Mg₅Zn₄Al₄ [I4/m], (101) facet, film 3.8 angstroms in thickness | LDA | work function 3.84 eV
Ag₂BiCuF₈ [P1̄] | r2SCAN+U | electrons per atom (filled shells, Cu 3d) 9.1 | band centre from the Fermi level (filled shells, Cu 3d) -4.00 eV | electrons per atom (filled shells, F 2p) 5.7 | band centre from the Fermi level (filled shells, F 2p) -3.92 eV
HfTiSn [P4/nmm] | r²SCAN | electrons per atom (filled shells, Sn 5p) 3.2 | band centre from the Fermi level (filled shells, Sn 5p) -2.95 eV
Y2AlCrO6 [P21/c], (11-3) surface, ending in O over 3 O, from the bulk band edges | HSE | surface electron affinity 1.74 eV
RuTe₂ (ruthenium ditelluride) [C2/m] | r2SCAN+rVV10 | states at Fermi level with spin-orbit coupling 0.25 per eV per atom
Y₂Zn₂Te [R3̄m] | r²SCAN | electrons per atom (filled shells, Y 4d) 2.3 | band centre from the Fermi level (filled shells, Y 4d) -2.24 eV | electrons per atom (filled shells, Zn 3d) 9.9 | band centre from the Fermi level (filled shells, Zn 3d) -7.21 eV | electrons per atom (filled shells, Te 5s) 1.7 | band centre from the Fermi level (filled shells, Te 5s) -12.19 eV
Y₄Al₂O₉ (yttrium aluminum monoclinic) [P2₁/c] | r2SCAN shifted to the HSE06 gap | refractive index at 589 nm (along c) 1.83 | refractive index at 589 nm (along b) 1.84 | refractive index at 589 nm (perpendicular to the bc plane) 1.84 [experimental value: Y4Al2O9 (phase not stated): refractive index = 1.76 (sputtered film, visible range), refractive index = 1.76 (sputtered film, middle of transparent range)]
LuWO₄ [P2/c], (010) in-plane biaxial strain of +2.4%, no out-of-plane cell relaxation | LDA | calculated band gap 0.00 eV
AgAs₃O₈ [C2/m] | r²SCAN | field gradient Vzz (Ag) -12.0 ×10²¹ V/m² | field gradient's asymmetry (Ag) 0.30
LuCuSi [P6₃/mmc] | r²SCAN | volume 17.4 Å³/atom [experimental value: volume = 17.33 Å³/atom (diffraction)]
LaAgTa₂O₇ [I4̄m2] | r²SCAN | strongest Raman line 906 cm-1 | strongest Raman line percent of area 38 | strongest Raman line efficiency 590 ×10⁻⁹ per cm per sr | total Raman efficiency 1600 ×10⁻⁹ per cm per sr | mean electronic permittivity 4.34
KAg3HfS4 [P-43m] | r2SCAN+rVV10 | mean Bader charge (K) 0.84 e | mean Bader charge (Ag) 0.35 e | mean Bader charge (Hf) 2.03 e | mean Bader charge (S) -0.98 e
BaPt [P6₃/mmc] | r²SCAN | rms displacement at 298 K (Ba, c) 0.124 Å | rms displacement at 298 K (Ba, perpendicular to c) 0.110 Å | rms displacement at 298 K (Pt, c) 0.103 Å | rms displacement at 298 K (Pt, perpendicular to c) 0.114 Å
AgCu₂SbSe₄ [I4̄2m], T = 300 K | r²SCAN | frequency below which heat is carried (50%) 22 cm-1 | frequency below which heat is carried (90%) 81 cm-1
BiIn₃S₄ [Cc], F at the S position, Wyckoff site 4a, x = 0.37, y = 0.22, z = 0.07 | r2SCAN+rVV10 with HSE06 band edges | transition level above valence band (+1/0) 1.19 eV | transition level below conduction band (+1/0) 0.01 eV
C₁₄H₁₀Br₂CuN₄ [P2₁/c] | r2SCAN+rVV10 | gap slope with pressure -21.6 meV/GPa | calculated gap slope with log volume 0.30 eV | calculated least direct gap slope with log volume 0.21 eV | hydrostatic bulk modulus 14.1 GPa
Si(111)/WSi₂(110) heterointerface with C atoms occupying Si sites, 1.95×10¹⁴/cm² | r²SCAN (remark: a lone dopant may differ; an idealized interface; this method failed its lab check) | electron barrier 0.62 eV | hole barrier 0.16 eV
zircon (ZrSiO₄), holes | HSE06+SOC | Seebeck coefficient at 900 K (doping 1e+18 per cm³) 827 μV/K | Seebeck coefficient at 900 K (doping 1e+19 per cm³) 629 μV/K | Seebeck coefficient at 900 K (doping 1e+20 per cm³) 432 μV/K | Seebeck coefficient at 900 K (doping 1e+21 per cm³) 246 μV/K
SnSe₃ [P2₁/m] | r2SCAN+SOC (remark: The undoped crystal's own electrons and holes change the coefficient by 10 μV/K or more up to 10²⁰ per cm³ at 300 K, up to 10²⁰ at 600 K and up to 10²¹ at 900 K, and the second set's often at heavier doping and lower temperature too. Those values hang on the overlap, and on giving electrons and holes the same relaxation time. r2SCAN can close a real gap. HSE06 gives these bands no gap) | undoped Seebeck coefficient with scattering by density of states (300 K) 41 μV/K | undoped Seebeck coefficient with scattering by density of states (600 K) 62 μV/K | undoped Seebeck coefficient with scattering by density of states (900 K) 66 μV/K
KAgCl₂ (potassium dichloroargentate) [R3̄m], using the KAuCl₂ cell parameters | DD-RSH-CAM | calculated band gap 7.57 eV
ScMgIn [P6₃/mmc] | r²SCAN | magnetisation 0.017 T | spin polarisation at Fermi level -20 %
V₂NiIr₉ [P4/mmm] | r²SCAN | states at Fermi level with spin-orbit coupling 0.91 per eV per atom | cohesive energy with spin-orbit coupling 6.29 eV/atom
Mg2ZnF6 [P-3m1] | r2SCAN shifted to the HSE06 gap | onset of direct absorption at 1 per μm 8.57 eV | calculated onset above band gap 0.61 eV | onset of direct absorption at 10 per μm 9.22 eV | direct absorption at 589 nm 0.00 per μm | efficiency of an ideal solar cell 0.5 μm thick by direct absorption 0.0 %
KBi2CuS4 [Cmc21], interstitial S, in the growth that favours it most | r2SCAN with HSE06 band edges (remark: further charges may be stable) | formation energy with Fermi level at valence band top (charge 0) 1.23 eV | formation energy with Fermi level at valence band top (charge -2) 3.78 eV